Calculated properties

Compound  Space group  Case  Method  Remark  Result  experiment
AuIrTi4  P4/mmm, #123  -  r2SCAN meta-GGA  -  volume 16.2 Å³/atom  -
rubidium chloroplatinate  Fm-3m, #225  T/K = 300  r2SCAN+rVV10  -  frequency below which heat is carried (50%) 38 cm-1; frequency below which heat is carried (90%) 61 cm-1  -
AsTeF  P2  -  r2SCAN+rVV10  -  density 5.40 g/cm³; energy above competing phases 17 meV/atom; cohesive energy 3.16 eV/atom  -
ScGeSe3  Cmc21, #36  -  HSE06+SOC  -  undoped conductivity over relaxation time (300 K) 130 ×10¹⁸ per Ω m s; undoped conductivity over relaxation time (600 K) 130 ×10¹⁸ per Ω m s; undoped conductivity over relaxation time (900 K) 130 ×10¹⁸ per Ω m s  -
BiNdNa2Te4  P2/m, #10  -  r2SCAN+rVV10  4f levels left out  energy above hull 8 meV/atom; density 5.79 g/cm³; formation energy with spin-orbit coupling -1.066 eV/atom  -
Mg2Ge2As3P  C2, #5  T/K = 300  r2SCAN meta-GGA  -  cubic forces at classical thermal displacements percent of harmonic 18; four phonon percent of heat carrying phonons scattering 8; tunnelling percent of conductivity 1  -
SnSr2Te4  Ama2, #40  -  r2SCAN+SOC  -  valence spin splitting 0.00 meV; valence spin splitting coefficient α 0.15 eV Å; conduction spin splitting 0.00 meV  -
KLiHg2Br6  R-3  -  r2SCAN+rVV10  -  field gradient Vzz (K) 0.15 ×10²¹ V/m²; field gradient's asymmetry (K) 0.00; quadrupole coupling size (K) 0.218 MHz; highest NQR line (K) 0.109 MHz; field gradient Vzz (Li) 0.007 ×10²¹ V/m²; field gradient's asymmetry (Li) 0.00  -
Mo2C  Pbcn  -  BEEF-vdW  -  lattice constant a 4.756 Å; lattice constant b 6.063 Å; lattice constant c 5.221 Å  a = 4.737, b = 6.032, c = 5.202 Å (powder XRD, on the paper's own axes)
barium fluorozirconate  Fm-3m, #225  -0.75% (110) biaxial strain  HSE06+BSE  -  binding energy of the lowest direct exciton 3.844 eV; energy of the lowest bright exciton 6.322 eV; onset of strong absorption (10 per μm) 6.718 eV; reflectance at 589 nm 3.369 %; refractive index at 589 nm 1.450  -
AlMo2W  P42/mmc, #131  -  r2SCAN meta-GGA  -  formation energy -0.20 eV/atom  -
AgAuNiSb  P3m1  -  rev-vdW-DF2  -  volume 18.1 Å³/atom  -
TmMoO4  P-1  -  r2SCAN meta-GGA  -  density 7.25 g/cm³; energy above competing phases 72 meV/atom  -
Ti2CaBaO6  Pmm2, #25  -  HLE16  -  calculated smallest direct gap 2.414 eV  -
Cr2Na2SbS6  C2/m, #12  -  r2SCAN+SOC  -  magnetic anisotropy constant 0.0068 MJ/m³; magnetic anisotropy energy 0.0048 meV per magnetic atom; spin magnetisation 0.26 T  -
C10H10HgI2N4  P-1, #2  -  r2SCAN+rVV10  -  electron mass (at 3° from [011]) 2.3 m_e; electron mass (at 6° from the normal to the bc plane) 5.6 m_e  -
ZnGa2S4(100) (I-4) with a Ru5Si3(010) (Pbam) overlayer  -  -  r2SCAN+rVV10  -  shortest distance across 2.14 Å; interface dipole -1.33 eV  -
IrScH3  Cmcm, #63  -  r2SCAN meta-GGA  -  interband ε2 (0.5 eV) 2.5; interband ε2 (0.75 eV) 2.1; interband ε2 (1 eV) 4.6; interband ε2 (1.25 eV) 2.9; interband ε2 (1.5 eV) 2.2; interband ε2 (2 eV) 3.1  -
NiFe2Y  R-3m, #166  -  r2SCAN meta-GGA  -  site moments (Fe) 2.76 μB  -
Np2PbO8  C2/m, #12  -  r2SCAN meta-GGA  -  electron density of states mass 20 m_e; effective density of conduction states at 300 K 2.3e+21 per cm³; distance to the next conduction band 0.00 eV; hole mass 2.0 m_e; hole density of states mass 1.8 m_e; effective density of valence states at 300 K 5.9e+19 per cm³  -
HgAg4Ge2S7  Cc, #9  -  r2SCAN meta-GGA  -  calculated least direct gap with spin-orbit coupling 0.98 eV  -
yttrium oxide carbodiimide  P-3m1, #164  -  r2SCAN meta-GGA  -  electrons per atom (filled shells, N 2p) 4.0; band centre from the valence band top (filled shells, N 2p) -2.90 eV  -
CoFe2LuC  P4/mmm, #123  -  DFT (PBEsol)  -  volume 11.3 Å³/atom  -
Si0.43H0.35C0.22 glass (ρ = 2.335 g/cm³)  -  -  r2SCAN+rVV10  a learned potential made the glass  Young's modulus 124.071 GPa; mean bond length 2.072 Å; formation energy 0.114 eV/atom; pressure 4.740 GPa  -